Crystal & Space group & System & Functional & Remark & Result & measured \\
\hline
monoclinic Ce$_{2}$WMoN$_{6}$ & P2$_{1}$/c & - & r²SCAN & - & 400–700 nm absorption cross section per volume of a sphere in water in the small-particle limit 14 μm²/μm³; 700–1350 nm absorption cross section per volume of a sphere in water in the small-particle limit 7.8 μm²/μm³ & - \\
cubic MgAg(110)/TiSi$_{2}$(111) (Fddd) stack, lattice match 3 & - & - & r²SCAN+rVV10 & - & work of separation 1.62 J/m²; shortest nearest-neighbour distance across the interface 2.43 angstrom; contact potential difference V$_{CPD}$ -0.403 eV & - \\
LiMg2ReN4 & Pmn21 & at 300 K & r²SCAN & - & ω at 50% κ$_{ph}$ accumulation 71 cm^-1; ω at 90% κ$_{ph}$ accumulation 203 cm^-1 & - \\
tetragonal Sr$_{3}$Ge$_{2}$O$_{7}$ & I4/mmm & - & r²SCAN & - & α$_{e}$ 1.70; stabilisation energy of the electron polaron 124 meV; electron polaron mass 0.53 m_0; hole Fröhlich parameter α$_{h}$ 4.05; stabilisation energy of the hole polaron 306 meV & - \\
Ti$_{2}$Ga$_{3}$/InGaP$_{2}$(110) interface & - & - & r²SCAN & - & interface energy per unit area 0.73 J/m² & - \\
Ca2Rh3Sn5 & Cmc21 & - & r²SCAN & - & DOS at the Fermi level 0.54 per eV per atom & - \\
ScV2O6 & Cm & - & r²SCAN+U+rVV10 & - & average volume per atom 12.8 A^3/atom & - \\
tetragonal WPtNi$_{2}$ & I$\bar{4}$m2 & - & r²SCAN & - & resistivity ρ at 300 K 24.7 μΩ-cm & - \\
orthorhombic Ca$_{3}$Al$_{2}$Si$_{2}$ & Immm & - & r²SCAN & - & ħω_p (intraband, unscreened) 2.62 eV; minimum principal-axis bare plasma energy ħω_p,min 0.96 eV; position of the lowest plasmon resonance 0.74 eV; interband absorption onset energy 0.69 eV; width of the transparent window on the high-energy side of the plasmon 0.00 eV; solar absorptance of an opaque sample 58 % & - \\
hexagonal WC(11$\bar{2}$0)/monoclinic AlGa$_{3}$N$_{4}$(010) [wurtzite (11-20)] stack & - & - & r²SCAN+rVV10 & - & shortest nearest-neighbour distance across the interface 1.56 angstrom; interface dipole 1.37 eV & - \\
trigonal Mg$_{5}$Te$_{4}$Se(10$\bar{1}$0) slab & P3m1 & terminated by Mg$_{5}$Te$_{5}$ over Mg$_{5}$Te$_{3}$Se$_{2}$, from the bulk band edges & r²SCAN+rVV10 & - & surface IP 6.20 eV & - \\
cubic CdIn$_{5}$S$_{8}$ & F$\bar{4}$3m & - & r²SCAN & - & shear modulus 15 GPa; modulus of elasticity 42 GPa & - \\
rhombohedral PbMg$_{3}$Br$_{8}$ & R$\bar{3}$m & - & r²SCAN+rVV10 & - & shortest Mg–Br bond length 2.69 angstrom; shortest Pb–Br bond length 2.96 angstrom & - \\
AgCrTaS4 & Imma & - & r²SCAN & - & ΔE$_{f}$ -0.88 eV per atom & - \\
tetragonal BaSrSeF$_{2}$ & P4mm & - & r²SCAN+rVV10 shifted to the HSE06 gap & - & RI at 589 nm (polarization ⊥ c) 1.92; refractive index n in the crystallographic c direction at λ = 589 nm 1.85 & - \\
orthorhombic Mg$_{6}$PdIn$_{5}$ & Cmmm & - & r²SCAN & - & ħω_p (intraband, unscreened) 7.13 eV; minimum principal-axis bare plasma energy ħω_p,min 6.61 eV; position of the lowest plasmon resonance 11.95 eV; plasmonic figure of merit −ε′/ε″ at 633 nm 0.90; solar absorptance of an opaque sample 19 %; luminous transmittance of a 10 nm thick film 16 % & - \\
cubic BaNbO$_{3}$(100)/tetragonal Si$_{3}$Ge(210) [diamond structure (310)] stack & - & - & r²SCAN+rVV10 & this method failed a lab check: work of separation & work of separation 1.47 J/m² & - \\
orthorhombic PdTeSe & Pmn2$_{1}$ & - & PBEsol+DMFT & - & max. long-lived d moment (PM state) 0.046 Bohr magnetons; maximum short-time (τ = 0) d-shell moment 0.830 Bohr magnetons; quasi-particle mass in units of the bare band mass 1.055 & - \\
tetragonal Ti$_{2}$V$_{2}$Au & I4/mmm & - & PBEsol & - & lowest optical phonon frequency at Γ (imaginary shown as negative) 109.0 cm^-1; ab-plane electron-phonon resistivity at room temperature 40.00 μΩ-cm; phonon contribution to the c-axis resistivity at room temperature 67.40 μΩ-cm; electron-phonon coupling strength λ 0.705; electronic mean free path ℓ at room temperature 2.589 nm & - \\
cubic InSb(111)A/palmierite-type Ba$_{3}$P$_{2}$O$_{8}$(0001) stack & - & - & r²SCAN+rVV10 & - & work of separation 0.47 J/m²; shortest nearest-neighbour distance across the interface 2.55 angstrom & - \\
Ba3NiO5 & I4/mcm & - & r²SCAN+U & - & ρ 5.98 g/cm3 & - \\
Sr2PdAg3Zn4 & P-4m2 & Hg substituting for Zn (site 1 of 3), 25% Hg & AM05 & - & electronic DOS in a window of about ±0.4 eV centered on the Fermi energy 0.464 states/eV per atom & - \\
trigonal Mo$_{3}$Te$_{4}$Se$_{2}$ & P3m1 & - & r²SCAN+rVV10 & - & Se 4p orbital occupancy per atom 4.2; Se 4p-band center vs. VBM (occupied states) -3.68 eV & - \\
tetragonal NdMgSi$_{2}$ & I4$_{1}$/amd & - & r²SCAN & - & average Bader volume of Nd 21.1 Å³; average Bader volume of Mg 8.0 Å³; average Bader volume of Si 27.1 Å³ & - \\
trigonal ScPd$_{2}$ZnAl$_{2}$ & P$\bar{3}$m1 & - & r²SCAN & - & width of the energy range where the principal components of Re ε differ in sign 0.00 eV; absorptive part ε$_{2}$ of the interband dielectric function averaged from 800 to 2500 nm 35 & - \\
rhombohedral Ga$_{3}$O$_{3}$(PO$_{4}$) & R3m & - & r²SCAN+rVV10 & - & average volume per atom 11.0 A^3/atom & volume = 11.06 Å³/atom (293 K, diffraction) \\
orthorhombic Sr$_{4}$PdPt$_{3}$ & Pmm2 & - & r²SCAN & - & bulk resistivity times mean free path along the axis where the product is largest 250 ×10⁻¹⁶ Ω m² & - \\
Fe4Co3 & I4/mmm & - & r²SCAN & - & elastic tensor component C$_{11}$ 302 GPa; elastic tensor component C$_{12}$ 151 GPa; elastic tensor component C$_{13}$ 145 GPa; elastic tensor component C$_{33}$ 295 GPa; elastic tensor component C$_{44}$ 139 GPa; elastic tensor component C$_{66}$ 145 GPa & - \\
monoclinic C$_{6}$H$_{6}$N$_{2}$O$_{8}$U & Pc & - & HSE06 & - & calculated smallest valence-to-conduction band separation at the same k-point 4.03 eV; bandgap calculated with spin–orbit coupling (SOC) 3.85 eV; calculated smallest direct gap including spin–orbit coupling (SOC) 3.85 eV & - \\
NiPd4 & P-3m1 & - & r²SCAN & - & ρ 11.25 g/cm3; energy above the convex hull of competing phases 15 meV atom⁻¹; crystal binding energy relative to isolated atoms 4.21 eV per atom; total density of states (TDOS) at E$_{F}$ 0.82 per eV per atom & - \\
Hf3ZrSi2Te2 & P3m1 & - & MS-B86bl & - & electronic DOS in a window of about ±0.2 eV centered on the Fermi energy 0.243 states/eV per atom & - \\
tetragonal LaIn$_{2}$Al & P4/mmm & - & r²SCAN & - & ħω_p (intraband, unscreened) 5.84 eV; minimum principal-axis bare plasma energy ħω_p,min 5.57 eV; position of the lowest plasmon resonance 12.24 eV; plasmonic figure of merit −ε′/ε″ at 633 nm 0.72; solar absorptance of an opaque sample 29 %; luminous transmittance of a 10 nm thick film 18 % & - \\